| Formula | Space group | Case | experiment | Theory | Remark | Result |
|---|---|---|---|---|---|---|
| ordered Hg0.5Zn0.5Se | Cm | pressure: 1 GPa | - | DFT-HSE06 | - | calculated E_g^dir 0.966 eV |
| AlN | Fm-3m | - | AlN (F-43m): smallest direct gap 5.93 eV (film, spectroscopic ellipsometry) | r2SCANh | - | calculated E_g^dir 7.383 eV |
| sodium calcium aluminum selenide (NaCa2AlSe4) | I-42m | - | - | DFT-HSE06 | - | calculated E_g^dir 3.478 eV |
| C16H10O4S10 | P-1 | at 2 GPa | - | MGGAC | - | calculated E_g^dir 0.957 eV |
| B3 magnesia | - | at the lattice parameters of ZnO | unstrained MgO (magnesia, Fm-3m): band gap 7.8 eV | DFT-HSE06 | - | calculated E_g^dir 5.321 eV |
| Sn2Ge5Se3Te4 | Cm | (100)-plane biaxial strain: +2% | - | evGW@r2SCAN | - | calculated E_g^dir 0.226 eV |
| cesium platinum antimonide (Cs2PtSb2) | Cmcm | - | - | DFT-PBEsol | - | calculated E_g^dir 0.725 eV |
| delafossite YCuO2 | R-3m | +2% biaxial strain in the (11-20) plane | - | DD-RSH-CAM+SOC | - | calculated E_g^dir 5.180 eV |
| barium magnesium zirconium selenide (BaMgZrSe4) | P4/nbm | - | - | DFT-HSE06 | - | calculated E_g^dir 3.346 eV |
| cadmium tin nitride | I-42d | at the lattice parameters of CdGeN2 | - | r2SCAN-L | doubtful: the gap is so narrow that the bands may be crossed or inverted | calculated E_g^dir 0.060 eV |
| Zn2HgSbI3 | Pm | - | - | r2SCAN0 | - | calculated E_g^dir 2.122 eV |
| Cs3Au3P2 | R-3m | - | - | DFT-r2SCAN | - | calculated E_g^dir 1.534 eV |
| SrAl2S2Se2 | Cccm | on the lattice of SrGa2S2Se2 | - | DFT-PBEsol | - | calculated E_g^dir 3.283 eV |
| PbHgSeTe | P3m1 | - | - | DFT-PBEsol | doubtful: the gap is so narrow that the bands may be crossed or inverted | calculated E_g^dir 0.431 eV |
| Rb2AuCuSe2 | C2/m | - | - | GW (G0W0@HSE06) | - | calculated E_g^dir 2.788 eV |
| γ-gallium(II) selenide | - | +2% [1-100] uniaxial strain, lateral dimensions fixed | unstrained GaSe (R3m): band gap 2.01 eV (295 K, photoluminescence peak) | r2SCAN+D3(BJ) | - | calculated E_g^dir 1.245 eV |
| ordered BeHgS0.5Te1.5 | Pmm2 | (001)-plane biaxial strain: -1% | - | evGW0@r2SCAN | - | calculated E_g^dir 1.098 eV |
| ruthenium(VIII) oxide | I-42m | pressure: 6 GPa | - | MN12-SX | - | calculated E_g^dir 3.704 eV |
| copper zinc gallium selenide (CuZnGaSe3) | Cm | (010) slab, 4.0 Å thick film | - | DFT-HSE06 | - | calculated E_g^dir 2.647 eV |
| SrGeF | R-3m | - | - | DFT-HSE06 | - | calculated E_g^dir 1.116 eV |
| ordered Mg0.5Zn0.5Na2SiSe4 | Amm2 | pressure: 2 GPa | - | vdW-DF | - | calculated E_g^dir 1.472 eV |
| HfZrSnS6 | Cm | -1% biaxial strain in the (001) plane | - | HSE06+D3(BJ) | - | calculated E_g^dir 1.934 eV; energy relative to the unstrained structure 2.359 meV atom⁻¹; avg. in-plane stress (+ = tension) -1.794 GPa |
| HfPt2Se6 | C2/m | - | - | DFT (LDA) | - | calculated E_g^dir 0.801 eV |
| palladium aluminum fluoride (PdAl2F6) | Fm-3m | - | - | DFT-PBEsol | - | calculated E_g^dir 0.412 eV |